tetragonal bismuth [I41/amd], ISPIN = 1 by r²SCAN+rVV10 → volume 33.0 Å³ per atom [experiment: Bi (R-3m): volume = 35.07 Å³/atom (78 K, diffraction)]
LiNbO3-type ULiO3 by r²SCAN+U → volume 12.8 Å³ per atom
gypsum (CaSO4·2H2O) by r²SCAN+rVV10 → volume 10.0 Å³ per atom [experiment: volume = 10.32 Å³/atom (diffraction)]
Ta2ZrC3 [Immm] by r2SCAN → volume 11.7 Å³ per atom
monoclinic C26H16Se2 [P2/c] by r²SCAN+D4 → volume 10.8 Å³ per atom
rock-salt CaS [Fm-3m] by HSE06 → volume 23.2 Å³ per atom [experiment: volume = 23.03 Å³/atom (diffraction)]
orthorhombic TaTi [Cmmm] by PBEsol → volume 17.1 Å³ per atom
VNb3 [P4/mmm] by HSE12 → volume 16.7 Å³ per atom
cubic CrMg2H6 [Fm-3m] by r2SCAN → volume 8.0 Å³ per atom
monoclinic Ga3Ir2Sc2 [C2/m] by r2SCAN → volume 17.0 Å³ per atom
Zr2CoNiSi2 [C2/m], -1.5% uniaxial strain along [100] by HSE06 → volume 14.5 Å³ per atom
trigonal Cu4Y3ErGe4 [P-3m1] by r²SCAN+rVV10 → volume 18.9 Å³ per atom
cubic AlZrNi2 [Fm-3m] by PBE+D3 → volume 13.9 Å³ per atom
orthorhombic MnMg3O4 [Pmmm] by r²SCAN+U → volume 9.8 Å³ per atom
monoclinic YSbO4 [C2/c] by r2SCAN → volume 12.4 Å³ per atom
monoclinic MnFr2I4 [P21/m] by r²SCAN+U+rVV10 → volume 47.8 Å³ per atom
HfAuGa [P-6m2] by LDA (remark: doubtful: the cell's symmetry or starting geometry may have kept it from a lower structure) → volume 17.0 Å³ per atom
MnPt3 [P63/mmc] by r2SCAN → volume 15.0 Å³ per atom [experiment: MnPt3 (Pm-3m): volume = 14.80 Å³/atom (diffraction)]
Nowotny–Juza CdLiP by B3LYP → volume 19.6 Å³ per atom
orthorhombic RhY3Si3 [Pnma] by r2SCAN → volume 19.9 Å³ per atom
orthorhombic SnZrSb [Fddd] by r2SCAN → volume 24.8 Å³ per atom
monoclinic RuGdCa2O6 [Pc] by r2SCAN → volume 12.8 Å³ per atom
orthorhombic Mo7Ti [Cmmm], (100) biaxial strain, ε = -3% by PBEsol → volume 14.8 Å³ per atom
trigonal GaCo3Ti2 [P-3m1] by r2SCAN → volume 12.6 Å³ per atom
KNa4Cl5 [Immm] by PET-OMat-S (machine-learned potential) → volume 25.1 Å³ per atom
monoclinic Ru2MnSe5 [P21] by r²SCAN+rVV10 → volume 19.1 Å³ per atom
tetragonal Ca4Sr11 [P42/mnm] by r2SCAN → volume 53.7 Å³ per atom
pyrite-type osmium disulfide [Pa-3] by SCAN → volume 14.8 Å³ per atom [experiment: volume = 14.79 Å³/atom (diffraction)]
monoclinic C8H2ClIN2S2Se2 [Pc] by r²SCAN+rVV10 → volume 16.4 Å³ per atom [experiment: volume = 17.50 Å³/atom (293 K, diffraction)]
triclinic Sn15Zn16IrAs24N8 [P1] by r2SCAN → volume 21.5 Å³ per atom
chalcopyrite zinc tin arsenide, (001) biaxial strain, ε = -1.5% by PET-OMat-S (machine-learned potential) → volume 25.9 Å³ per atom [experiment: unstrained ZnSnAs2 (I-42d): volume = 25.04 Å³/atom (diffraction)]
tetragonal CoCd2F6 [P42/mnm] by r²SCAN+U → volume 14.0 Å³ per atom